First-principles data

Crystal  Symmetry  Functional  Result  expt.
monoclinic MnV5O12  P2/c  HSE06, on the structure from r2SCAN+U  electronic dielectric constant 7.79  -
rhombohedral KAsF6  R-3  HSE06  electronic dielectric constant 1.93; index of refraction (n) 1.39; birefringence Δn 0.011; electronic zero-frequency reflectivity R(0) 0.027; αel 6.25 Å³ per formula unit  -
monoclinic Mg3Se2S  Cc  r2SCAN and r2SCAN+rVV10  electronic dielectric constant 4.10; ionic permittivity 2.41; index of refraction (n) 2.02; birefringence Δn 0.001; electronic zero-frequency reflectivity R(0) 0.115; αel 18.0 Å³ per formula unit  -
BaCa2Ti2H14  I4/mmm  HSE06  electronic dielectric constant 4.89; index of refraction (n) 2.21; birefringence Δn 0.278; electronic zero-frequency reflectivity R(0) 0.142; αel 24.8 Å³ per formula unit  -
hexagonal KSr(CO3)F  P-6m2  r²SCAN  electronic dielectric constant 2.25; ionic permittivity 8.92; index of refraction (n) 1.50; birefringence Δn 0.108; electronic zero-frequency reflectivity R(0) 0.040; αel 7.88 Å³ per formula unit  size of the birefringence = 0.1049 (at 1064 nm, refractive indices measured at five wavelengths)
SrSm2Al2O7  I4/mmm  HSE06  electronic dielectric constant 3.80; index of refraction (n) 1.95; birefringence Δn 0.008; electronic zero-frequency reflectivity R(0) 0.104; αel 15.8 Å³ per formula unit  -
rhombohedral CoPdF6  R-3  HSE06  electronic dielectric constant 3.91; index of refraction (n) 1.98; birefringence Δn 0.100; electronic zero-frequency reflectivity R(0) 0.108; αel 11.4 Å³ per formula unit  -
monoclinic CaInF5  C2/c  HSE06  electronic dielectric constant 1.99; index of refraction (n) 1.41; birefringence Δn 0.015; electronic zero-frequency reflectivity R(0) 0.029; αel 6.70 Å³ per formula unit  -